Cu(C4H4N2)(SCN) (P21) / r2SCAN+rVV10 / Cu 3d orbital occupancy per atom 9.7 / centroid of the occupied Cu 3d PDOS (E$_{VBM}$ = 0) -1.51 eV / C 2p orbital occupancy per atom 2.5 / centroid of the occupied C 2p PDOS (E$_{VBM}$ = 0) -6.19 eV / N 2p orbital occupancy per atom 3.2 / centroid of the occupied N 2p PDOS (E$_{VBM}$ = 0) -5.40 eV
RhPt$_{6}$Au (P4/mmm) / r2SCAN + SOC / magnetic anisotropy field H$_{K}$ 37 T / hardness parameter κ 7.69 / upper bound on (BH)_max 20 kJ/m³ / spin part of the magnetisation 0.31 T
Cu$_{2}$MoO$_{4}$ (Fddd) / harmonic phonons in HSE06 (as a correction to r2SCAN's) (remark: relaxed again into space group I4_1/amd) / maximum HSE06 phonon frequency at Γ (no NAC) 980 cm-1 / HSE06 most negative phonon frequency (0 if no imaginary modes) -20 cm-1 / HSE06 frequency of the softest zone-centre optic mode (negative when imaginary) 14 cm-1 / lowest phonon frequency at cell-doubling wavevectors (HSE06, negative if imaginary) -20 cm-1 / upper limit of the phonon spectrum calculated with HSE06 981 cm-1
LiTlO (Pmmn) / r2SCAN+rVV10 / 1L electron affinity 4.13 eV / geometric thickness of one layer (without vdW radii) 5.36 Å / stacking period per layer in the parent crystal 8.38 Å / minimum interlayer atom–atom distance 3.88 Å
La$_{2}$LuAlO$_{6}$ (P2$_{1}$/c) / MACE-MPA-0+D3(BJ) (machine-learned potential) / lowest Γ-point phonon frequency excluding acoustic modes (imaginary reported as negative) 86.35 cm-1
CsRb$_{2}$EuF$_{6}$ (C2/m) / r²SCAN / m$_{e}$* (DOS) 24 m₀ / CB effective density of states at 300 K 2.9e+21 cm⁻³ / CB1–CB2 separation within the CBM spin channel 3.79 eV / energy distance to the bottom of the conduction band of opposite spin 3.73 eV / valence band DOS mass 33 m₀ / valence band effective density of states N$_{v}$ at 300 K 4.7e+21 cm⁻³
La2AuGa (P4/mmm) / r²SCAN / average atomic basin volume of lanthanum from Bader analysis 23.8 Å³ / average atomic basin volume of gold from Bader analysis 30.7 Å³ / average atomic basin volume of gallium from Bader analysis 29.2 Å³
ordered CdS$_{0.5}$Se$_{0.5}$ (I$\bar{4}$2d), $\mathrm{Se_{S}}$ (q = 0), 40-atom cell, from the pure elements / PBEsol / defect formation energy 0.17 eV
ditantalum nitride (10$\bar{1}$0)/TiGa$_{3}$(112) / r2SCAN+rVV10 / work of interfacial separation 3.68 J/m^2 / shortest interatomic distance across the interface 2.09 Å / Φ(Ta$_{2}$N) − Φ(TiGa$_{3}$) 0.12 eV
kyanite-type Al2GeO5 (P-1) / HSE06 / calculated smallest direct gap 6.16 eV / calculated band gap in the presence of spin-orbit coupling 6.08 eV / density 4.43 g/cm^3 / E$_{compound}$ − E$_{competing}$ phases -17 meV/atom
hexagonal Laves phase MoBe$_{2}$(10$\bar{1}$0) surface, terminated by 2 Be over 2 Be and Mo$_{2}$Be / r²SCAN / work function 4.80 eV
Hf$_{2}$Ir$_{3}$In$_{2}$ (R$\bar{3}$m) / r²SCAN / magnitude of e²qQ/h at the In site 176 MHz / maximum indium nuclear quadrupole resonance (NQR) frequency 29.4 MHz
Cu$_{3}$Au$_{8}$ (C2/m) / r²SCAN / average net Bader charge per Cu atom 0.42 e / average net Bader charge per Au atom -0.16 e
Ti$_{3}$Nb$_{3}$Sn$_{2}$ (R32) / r²SCAN / ⟨μ$_{spin}$(Ti)⟩ including induced moments 0.59 μ_B
indium(101)/magnesium diboride (10$\bar{1}$1) / r2SCAN+rVV10 / work of interfacial separation 1.44 J/m^2 / shortest interatomic distance across the interface 2.40 Å / Φ(In) − Φ(MgB$_{2}$) 0.425 eV
NaSb(SO$_{4}$)$_{2}$ (C2/m), 121Sb Mössbauer parameters / r²SCAN / δ$_{IS}$ (Sb, rel. to InSb) -12.92 mm/s / electric quadrupole interaction parameter eQV_zz for antimony -1.07 mm/s / V$_{zz}$(Sb) 2.44 ×10²¹ V/m² / asymmetry parameter η of the Sb EFG tensor 0.28
aluminum phosphide (111)A covered by cadmium fluoride (111), coincidence cell 2 / r2SCAN+rVV10 with HSE06 band edges / valence band discontinuity ΔE$_{v}$ (positive if higher in CdF$_{2}$) -4.41 eV / conduction band discontinuity ΔE$_{c}$ (positive if higher in CdF$_{2}$) -1.45 eV
Sr$_{3}$MgSi$_{2}$O$_{8}$ (C2/c) / r²SCAN / effective mass of holes in the [10$\bar{1}$] direction 5.1 m₀ / hole effective mass along a direction 20° from [101] 8.1 m₀ / effective mass of holes in the b direction 9.7 m₀
PrAgAs$_{2}$ (Pnma) / r²SCAN / average volume per atom 22.3 Å³ per atom; vs experimental value: volume = 21.57 Å³/atom (diffraction)
CoPd$_{3}$ (I4/mmm) / r²SCAN / average atomic basin volume of cobalt from Bader analysis 11.0 Å³ / average atomic basin volume of palladium from Bader analysis 15.3 Å³
ZrTiSn (P4/nmm) / r²SCAN / V$_{zz}$(Zr) -4.55 ×10²¹ V/m² / asymmetry parameter η of the Zr EFG tensor 0.00 / magnitude of e²qQ/h at the Zr site 19.4 MHz / maximum zirconium nuclear quadrupole resonance (NQR) frequency 5.81 MHz / V$_{zz}$(Ti) -0.33 ×10²¹ V/m² / asymmetry parameter η of the Ti EFG tensor 0.00
Ba$_{2}$ZnSi$_{2}$O$_{7}$ (C2/c) / r²SCAN / effective mass of electrons 0.44 m₀
BaPtSb (P-6m2) / r2SCAN+rVV10 / solar absorptance α$_{s}$ (opaque) 51 % / hyperbolic window width 0.32 eV / absorptive part ε$_{2}$ of the interband dielectric function averaged from 800 to 2500 nm 10
PbO (P6$_{3}$mc), ultrathin sheet, 1 layer / HISS / calculated energy gap 3.74 eV; vs experimental value: bulk PbO (phase not stated): band gap = 1.9 eV (298 K)